Simulation summary

crystal	space group	case	measured	theory	remark	result
antiperovskite OSnSr3	No. 221	+1.6% uniaxial strain along [001]	-	HSE12	-	computed electronic band gap 0.32 eV
monoclinic Pb5SrTe6	No. 12	-3% biaxial strain in the (001) plane	-	DFT-r2SCAN	-	energy relative to the unstrained structure 12.10 meV/atom; average in-plane normal stress (+ tensile, − compressive) -1.847 GPa
Ga5O7(OH)	P63mc	electrons	-	HSE06 + spin-orbit coupling	-	Seebeck coefficient S at T = 600 K and doping concentration 1e+18 cm⁻³ -421 μV/K; Seebeck coefficient S at T = 600 K and doping concentration 1e+19 cm⁻³ -229 μV/K; Seebeck coefficient S at T = 600 K and doping concentration 1e+20 cm⁻³ -77 μV/K
monoclinic CoIrSb2Zr2	No. 6	-	-	DFT-r2SCAN	-	energy above the hull (EAH) 19 meV/atom; atomisation energy per atom 5.64 eV/atom; volumetric mass density 9.40 g/cm3; formation enthalpy with spin-orbit coupling -0.910 eV/atom
triclinic Al5Mg	No. 1	-	-	DFT-r2SCAN	-	rigidity modulus 26.4 GPa; elastic modulus 70.9 GPa; Poisson ratio (ν) 0.34; volumetric mass density 2.61 g/cm3; bulk modulus 75.0 GPa; universal anisotropy factor A_U 0.76
In3B3AlAs7	R3m	-	-	MACE-MPA-0 (machine-learned potential)	-	softest optical mode frequency at q = 0 (negative if unstable) 20.10 1/cm
rhombohedral Bi4S3Te3	No. 160	-	-	r2SCAN+rVV10	-	bulk modulus K 33 GPa
delafossite ScAgO2	R-3m	-	optical gap = 3.8 eV (powder, diffuse reflectance)	DFT-HSE06	-	computed electronic band gap 3.54 eV
triclinic Ga2In2SeTe5	No. 1	-	-	DFT-HSE06	-	formation energy -0.46 eV/atom
orthorhombic Co2HfZnZr	No. 44	-	-	r2SCAN + spin-orbit coupling	-	cobalt orbital moment m_orb for S ∥ c 0.047 Bohr magnetons; orbital moment μ_L of Hf for b-axis magnetisation -0.004 Bohr magnetons; orbital moment μ_L of Zr for b-axis magnetisation -0.002 Bohr magnetons; orbital moment μ_L of Co for b-axis magnetisation 0.050 Bohr magnetons
trigonal PtSe3TeZr	No. 156	-	-	LDA+SOC	doubtful: it includes the strain energy of another functional's geometry	formation energy -0.83 eV/atom
rhombohedral O3PbZn	No. 155	-	-	DFT-PBEsol	-	near-Fermi-level density of states (DOS, window half-width ≈ 0.2 eV) 0.257 states/eV per atom; Hill shear modulus 43.99 GPa; Hill Young's modulus E_H 119.9 GPa; second-order elastic constant C11 237.8 GPa; second-order elastic constant C12 137.4 GPa; second-order elastic constant C13 98.38 GPa